Calculated properties

| crystal | symmetry | system | functional | calculated energy gap [eV] | observed |
|---|---|---|---|---|---|
| BaSnGe2 | Cmcm, No. 63 | - | DFT-r2SCAN | 0.0 | - |
| zinc-blende GaAs | F-43m | at 1 GPa | GW (G₀W₀@PBE) | 1.1 | GaAs (zincblende, F-43m) at ambient pressure: band gap 1.42 eV (300 K, spectroscopic ellipsometry) |
| Rb2AgI3 | Pnma, No. 62 | - | HSEsol | 3.6 | - |
| spinel ZnSc2S4 | - | - | HSE06 with spin-orbit coupling | 1.5 | band gap 2.1 eV (spinel) |
| ZrSeCl3 | P2/c, No. 13 | - | DFT-HSE06 | 2.3 | - |
| 3C-SiC | - | +3% biaxial strain in the (110) plane, other dimensions held | GW (G₀W₀@PBEsol) | 2.0 | unstrained SiC (3C, F-43m): band gap 2.3 eV (indirect) |
| HgAl2Te4 | I-42m, No. 121 | - | HSE06+D3 | 1.8 | - |
| LuGa2AlO6 | Cm | at 3 GPa | HSE06@PBE | 4.9 | - |
| α-Tl2TeO3 | Pban, No. 50 | - | DFT-HSE06 | 2.5 | - |
| Ag2CeBr6 | P-31m | - | r2SCAN+rVV10 | 0.6 | - |
| Na3As-type Li3P | - | +1% biaxial strain in the (11-20) plane | GW (G₀W₀@PBE) | 1.4 | - |
| Tl2Zr(BO3)2 | R-3m, No. 166 | - | DFT-r2SCAN | 3.8 | - |
| Ga2AlP3 | P3m1 | +1% biaxial strain in the (0001) plane | GW (G₀W₀@LDA) | 2.1 | - |
| Cu3VSe4 | P-43m, No. 215 | - | DFT-HSE06 | 1.7 | - |
| ordered Sn0.375Si0.625 | P-43m, No. 215 | - | DFT-PBE | 0.4 | - |
| K3ScBr6 | P21/c | - | DFT-HSE06 | 4.8 | - |